Simulation summary

Calculations on orthorhombic Cu2 Ge1 O3 [Cmc2_1] with r2SCAN+U yield a shear modulus of 20 GPa and an E-modulus of 51 GPa.
With r2SCAN+rVV10, we obtain for trigonal Bi3 Se1 Te2 [P-3m1] a shear modulus of 19.4 GPa, an E-modulus of 48.9 GPa, a ν of 0.26, a mass density of 8.01 g/cc, an inverse volume compressibility of 31.5 GPa and a universal anisotropy index (5G_V/GR + KV/KR − 6) of 1.9.
Calculations on tetragonal Hg1 Mg4 [I4/m] with r2SCAN yield a shear modulus of 13 GPa and an E-modulus of 35 GPa.
Calculations on orthorhombic O5 Ta1 V1 [Pnma] with r2SCAN+rVV10 yield a shear modulus of 45 GPa and an E-modulus of 121 GPa.
Calculations on monoclinic Cd2 Cl1 P3 [C2/c] with r2SCAN yield a shear modulus of 25.3 GPa, an E-modulus of 64.9 GPa, a ν of 0.28, a mass density of 4.32 g/cc, an inverse volume compressibility of 48.0 GPa and a universal anisotropy index (5G_V/GR + KV/KR − 6) of 0.46.
With r2SCAN, we obtain for cubic Mn1 Nb1 Ru2 [Fm-3m] a shear modulus of 97.5 GPa, an E-modulus of 255 GPa, a ν of 0.31, a mass density of 9.82 g/cc, an inverse volume compressibility of 225 GPa and a universal anisotropy index (5G_V/GR + KV/KR − 6) of 0.16.
With r2SCAN, we obtain for tetragonal O4 Ru1 Sr1 [I4_1/a] a shear modulus of 27 GPa and an E-modulus of 73 GPa.
Calculations on monoclinic Mg1 Mn1 Na2 O4 [P2/c] with r2SCAN+U yield a shear modulus of 88 GPa and an E-modulus of 212 GPa.
Calculations on cubic Al7 Ga6 Y4 [Im-3m] with r2SCAN yield a shear modulus of 35.5 GPa, an E-modulus of 92.6 GPa, a ν of 0.31, a mass density of 4.95 g/cc, an inverse volume compressibility of 79.3 GPa and a universal anisotropy index (5G_V/GR + KV/KR − 6) of 0.36.
Calculations on orthorhombic Cu4 Mn1 Pt3 [Immm] with r2SCAN yield a shear modulus of 68 GPa and an E-modulus of 181 GPa.
With r2SCAN, we obtain for tetragonal As2 O2 Ti1 Y2 Zn1 [P-4m2] a shear modulus of 46.2 GPa, an E-modulus of 118 GPa, a ν of 0.27, a mass density of 5.69 g/cc, an inverse volume compressibility of 84.7 GPa and a universal anisotropy index (5G_V/GR + KV/KR − 6) of 0.66.
Calculations on triclinic I4 K2 O20 U3 [P-1] with r2SCAN yield a shear modulus of 18 GPa and an E-modulus of 44 GPa.
With r2SCAN, we obtain for inverse Heusler TiFe2Co a shear modulus of 88.1 GPa, an E-modulus of 224 GPa, a ν of 0.27, a mass density of 7.39 g/cc, an inverse volume compressibility of 162 GPa and a universal anisotropy index (5G_V/GR + KV/KR − 6) of 0.36.
With r2SCAN+rVV10, we obtain for orthorhombic Ca2 Sr1 Te3 [Immm] a shear modulus of 25.6 GPa, an E-modulus of 63.3 GPa, a ν of 0.23, a mass density of 4.53 g/cc, an inverse volume compressibility of 39.7 GPa and a universal anisotropy index (5G_V/GR + KV/KR − 6) of 0.70.
With r2SCAN+rVV10, we obtain for rhombohedral La8 S3 Se1 Te4 [R-3m] a shear modulus of 34.5 GPa, an E-modulus of 88.8 GPa, a ν of 0.29, a mass density of 6.27 g/cc, an inverse volume compressibility of 69.6 GPa and a universal anisotropy index (5G_V/GR + KV/KR − 6) of 2.6.
With r2SCAN, we obtain for hexagonal Sb3 Si3 Ti10 [P-62m] a shear modulus of 50.8 GPa, an E-modulus of 135 GPa, a ν of 0.33, a mass density of 5.66 g/cc, an inverse volume compressibility of 129 GPa and a universal anisotropy index (5G_V/GR + KV/KR − 6) of 0.79.
Calculations on tetragonal Au1 Ga4 Rh5 [P4/mmm] with r2SCAN yield a shear modulus of 80.2 GPa, an E-modulus of 213 GPa, a ν of 0.33, a mass density of 11.8 g/cc, an inverse volume compressibility of 204 GPa and a universal anisotropy index (5G_V/GR + KV/KR − 6) of 0.06.
Calculations on cubic O8 Ti1 Zr3 [P-43m] with r2SCAN yield a shear modulus of 55 GPa and an E-modulus of 152 GPa.
Calculations on orthorhombic O7 V3 Zn1 [Pnma] with r2SCAN+U yield a shear modulus of 38 GPa and an E-modulus of 98 GPa.
Calculations on Mg3Pd3Ga [R-3m] with r2SCAN yield a shear modulus of 29.9 GPa, an E-modulus of 81.3 GPa, a ν of 0.36, a mass density of 6.41 g/cc, an inverse volume compressibility of 96.2 GPa and a universal anisotropy index (5G_V/GR + KV/KR − 6) of 1.6.
With r2SCAN, we obtain for tetragonal Ga1 In1 Sr1 Zn2 [I4mm] a shear modulus of 27.4 GPa, an E-modulus of 70.4 GPa, a ν of 0.28, a mass density of 6.06 g/cc, an inverse volume compressibility of 54.3 GPa and a universal anisotropy index (5G_V/GR + KV/KR − 6) of 0.41.
Calculations on Er(SeO3)Cl [Pnma] with r2SCAN yield a shear modulus of 23.9 GPa, an E-modulus of 61.3 GPa, a ν of 0.28, a mass density of 5.05 g/cc, an inverse volume compressibility of 36.4 GPa and a universal anisotropy index (5G_V/GR + KV/KR − 6) of 5.2.
Calculations on rhombohedral Fe1 Mn3 Te6 [R3] with r2SCAN yield a shear modulus of 20.7 GPa, an E-modulus of 54.0 GPa, a ν of 0.31, a mass density of 6.29 g/cc, an inverse volume compressibility of 46.0 GPa and a universal anisotropy index (5G_V/GR + KV/KR − 6) of 0.15.
With r2SCAN+rVV10, we obtain for CaI2 [P-3m1] a shear modulus of 8 GPa and an E-modulus of 20 GPa.
With r2SCAN, we obtain for tetragonal Ag4 Al2 Ca1 [I4/mmm] a shear modulus of 30.2 GPa, an E-modulus of 81.3 GPa, a ν of 0.34, a mass density of 6.73 g/cc, an inverse volume compressibility of 87.0 GPa and a universal anisotropy index (5G_V/GR + KV/KR − 6) of 0.76.
With r2SCAN, we obtain for tetragonal Ga1 Rh3 Si4 Y2 [P-4m2] a shear modulus of 43.6 GPa, an E-modulus of 119 GPa, a ν of 0.37, a mass density of 6.65 g/cc, an inverse volume compressibility of 148 GPa and a universal anisotropy index (5G_V/GR + KV/KR − 6) of 0.50.
Calculations on monoclinic B1 Na3 P2 [P2_1/c] with r2SCAN yield a shear modulus of 10.4 GPa, an E-modulus of 27.5 GPa, a ν of 0.33, a mass density of 1.72 g/cc, an inverse volume compressibility of 26.0 GPa and a universal anisotropy index (5G_V/GR + KV/KR − 6) of 1.0. Measurements on it find a density of 1.696 g/cm³ (monoclinic, single crystal, X-ray density).
With r2SCAN, we obtain for tetragonal Cr1 Rh3 Ti4 [P4/mmm] a shear modulus of 50.0 GPa, an E-modulus of 138 GPa, a ν of 0.38, a mass density of 7.90 g/cc, an inverse volume compressibility of 183 GPa and a universal anisotropy index (5G_V/GR + KV/KR − 6) of 2.2.
With r2SCAN, we obtain for orthorhombic Mg1 O6 Ta2 [Pmn2_1] a shear modulus of 91.5 GPa, an E-modulus of 227 GPa, a ν of 0.24, a mass density of 7.55 g/cc, an inverse volume compressibility of 142 GPa and a universal anisotropy index (5G_V/GR + KV/KR − 6) of 0.52. In the lab, Mg1 O6 Ta2 (P42/mnm) shows a bulk modulus of 205.8 GPa (powder, high-pressure synchrotron X-ray diffraction).
Calculations on rhombohedral As1 Ga3 O7 [R3m] with r2SCAN yield a shear modulus of 66.2 GPa, an E-modulus of 175 GPa, a ν of 0.32, a mass density of 5.18 g/cc, an inverse volume compressibility of 159 GPa and a universal anisotropy index (5G_V/GR + KV/KR − 6) of 0.06.
With r2SCAN+rVV10, we obtain for monoclinic Bi2 Hg1 [C2/c] a shear modulus of 8.8 GPa, an E-modulus of 24.6 GPa, a ν of 0.40, a mass density of 11 g/cc, an inverse volume compressibility of 36.6 GPa and a universal anisotropy index (5G_V/GR + KV/KR − 6) of 7.2.
Calculations on trigonal Al2 Ni2 Se5 [P-3m1] with r2SCAN+rVV10 yield a shear modulus of 24.5 GPa, an E-modulus of 62.1 GPa, a ν of 0.27, a mass density of 4.99 g/cc, an inverse volume compressibility of 40.5 GPa and a universal anisotropy index (5G_V/GR + KV/KR − 6) of 2.0.